Calculated properties

With r2SCAN+U, we obtain for Co<sub>2</sub>Fe<sub>3</sub>Nb(PO<sub>4</sub>)<sub>6</sub> in No. 146 a valence-band hole effective mass within the ab plane of 10 mₑ and a hole effective mass along the c axis of 9.8 mₑ.
With r2SCAN meta-GGA, we obtain for NaScZrO<sub>4</sub> in No. 26 an electron DOS mass m<sub>de</sub> of 4.0 mₑ, an effective DOS N<sub>c</sub> (T = 300 K) of 2e+20 cm⁻³, a ΔE to next CB of 0.00 eV, a hole mass of 2.2 mₑ, a hole density-of-states effective mass of 3.5 mₑ and a valence band effective density of states N<sub>v</sub> at room temperature of 1.7e+20 cm⁻³.
With r2SCAN meta-GGA, we obtain for Mg<sub>3</sub>PdAu in No. 63 an interband part of Im ε(ω) at a photon energy of 0.5 eV of 103, an interband part of Im ε(ω) at a photon energy of 0.75 eV of 64, an interband part of Im ε(ω) at a photon energy of 1 eV of 28, an interband part of Im ε(ω) at a photon energy of 1.25 eV of 16, an interband part of Im ε(ω) at a photon energy of 1.5 eV of 11 and an interband part of Im ε(ω) at a photon energy of 2 eV of 12.
With rigid-ion Morse (force field), we obtain for 2H-CuAlO<sub>2</sub> in No. 194 (biaxial ε<sub>∥</sub> = +1.6%, (10-10) plane) an atomic volume of 10.1 Å^3/atom. When unstrained CuAlO2 (P63/mmc) is measured, the volume is 9.99 Å³/atom (diffraction).
Calculations on Pt<sub>6</sub>InGe in No. 123 with r2SCAN meta-GGA yield a calculated band gap E<sub>g</sub> of 0.00 eV.
Calculations on YFe<sub>2</sub>SiC in No. 63 with r2SCAN meta-GGA yield a modulus of elasticity in shear of 83.0 GPa, a modulus of elasticity of 209 GPa, a Poisson ratio of 0.26, a ρ<sub>calc</sub> of 5.89 g cm⁻³, a hydrostatic bulk modulus of 142 GPa and a universal anisotropy index A^U of 0.56.
With r2SCAN meta-GGA, we obtain for Ti<sub>3</sub>Ru<sub>2</sub>Sn<sub>3</sub> in No. 189 a density of states within about 0.2 eV of the Fermi energy of 0.417 states/eV per atom.
Calculations on NiC<sub>2</sub>N<sub>2</sub>SeS in No. 8 with HSE06 hybrid DFT yield a maximum site-projected spin moment of 1.549 μB.
With MACE-MPA-0+D3(BJ) (machine-learned potential), we obtain for CaSbNO2 in Ima2 (on the lattice of SrSbNO2) a frequency of the lowest Γ-point optical mode (negative values denote imaginary frequencies) of -150.5 cm⁻¹.
Calculations on FeCoPt<sub>5</sub> in No. 160 with optPBE-vdW yield a total magnetic moment per atom of 0.87 Bohr magnetons per atom.
Calculations on KMgP in P4/nmm with a model fitted to full electron-phonon transport (PBEsol, on bands fitted to HSE06's) yield an optimal orientation-averaged n-type S²σ from a model fitted to full e-ph matrix elements of 3.1 μW/(cm K²).
Calculations on electrons in Zr2NiRuBi2 in I-42d with r2SCAN + SOC (remark: The undoped crystal's own electrons and holes change the coefficient by 10 μV/K or more up to 10¹⁸ per cm³ at 600 K and up to 10¹⁹ at 900 K, and the second set's often at heavier doping and lower temperature too. Those values hang on the gap, and on giving electrons and holes the same relaxation time. HSE06 gives these bands a gap of 0.67 eV) yield a Seebeck coefficient (1e+18 cm⁻³ doping, 300 K) of -512 μV/K, a Seebeck coefficient (1e+19 cm⁻³ doping, 300 K) of -316 μV/K, a Seebeck coefficient (1e+20 cm⁻³ doping, 300 K) of -140 μV/K and a Seebeck coefficient (1e+21 cm⁻³ doping, 300 K) of -39 μV/K.
With r2SCAN meta-GGA, we obtain for Mg2Ni6N in Fm-3m an interband part of Im ε(ω) at a photon energy of 0.5 eV of 87, an interband part of Im ε(ω) at a photon energy of 0.75 eV of 89, an interband part of Im ε(ω) at a photon energy of 1 eV of 44, an interband part of Im ε(ω) at a photon energy of 1.25 eV of 20, an interband part of Im ε(ω) at a photon energy of 1.5 eV of 16 and an interband part of Im ε(ω) at a photon energy of 2 eV of 11.
Calculations on amorphous boron lanthanum silicon oxynitride (B<sub>0.56</sub>La<sub>0.37</sub>Si<sub>0.07</sub>O<sub>0.934</sub>N<sub>0.4</sub>) with r2SCAN meta-GGA (remark: a learned potential made the glass) yield an ε(0) of 13.9.
With r2SCAN+U, we obtain for Sr<sub>6</sub>MnIn(BO<sub>3</sub>)<sub>6</sub> in No. 2 (evaluated at temperature T = 300 K) a lattice thermal conductivity along the a axis of 2.4 W/(m K), a b-axis lattice thermal conductivity of 2.3 W/(m K) and a κ<sub>L</sub> along c of 2.3 W/(m K).
Calculations on Th<sub>2</sub>Au in No. 140 with r2SCAN meta-GGA yield a reflectivity for light of wavelength 450 nm of 71 %, a reflectivity for light of wavelength 550 nm of 75 %, a reflectivity for light of wavelength 633 nm of 74 % and a reflectivity for light of wavelength 650 nm of 74 %.
Calculations on Cs<sub>2</sub>K<sub>3</sub>TlBr<sub>6</sub> in No. 12 with r2SCAN+rVV10 yield a closest K–Br contact distance of 3.24 Å, a closest Tl–Br contact distance of 3.40 Å and a closest Cs–Br contact distance of 3.50 Å.
Calculations on C2H6N3O4PS in Cc with r2SCAN+rVV10 yield an average Bader charge of C of 0.79 e, an average Bader charge of H of 0.53 e, an average Bader charge of P of 3.87 e, an average Bader charge of O of -1.51 e, an average Bader charge of N of -0.99 e and an average Bader charge of S of 0.40 e.
With DD-RSH-CAM, we obtain for C<sub>O</sub> in V<sub>2</sub>O<sub>5</sub> in No. 9 (4a site at (0.39, 0.24, 0.61)) an E<sub>c</sub> − ε(4+/3+) of 2.94 eV.
Calculations on Cr<sub>2</sub>RhPuO<sub>8</sub> in No. 65 with r2SCAN+U yield a size of the spin moment per chromium atom with spin-orbit interaction included of 2.27 μB, a size of the spin moment per rhodium atom with spin-orbit interaction included of 0.30 μB, a size of the spin moment per plutonium atom with spin-orbit interaction included of 2.26 μB and a net spin moment μ<sub>S</sub> from a spin-orbit calculation of 6.90 μB per formula unit.
With DFT (PBEsol), we obtain for La<sub>3</sub>Y<sub>3</sub>Bi<sub>3</sub>Te<sub>2</sub>Se in No. 8 (at a pressure of 3 GPa) a frequency of the lowest Γ-point optical mode (negative values denote imaginary frequencies) of 46.83 cm⁻¹.
With r2SCAN meta-GGA, we obtain for CaMnP2 in No. 62 a D(E<sub>F</sub>) of 0.048 per eV per atom.
With BEEF-vdW, we obtain for Ti<sub>3</sub>Sn in No. 221 a frequency of the lowest Γ-point optical mode (negative values denote imaginary frequencies) of 157.9 cm⁻¹.
Calculations on AgScTe<sub>2</sub> in No. 160 with r2SCAN and r2SCAN+rVV10 yield a static ε<sub>r</sub> of 17.7.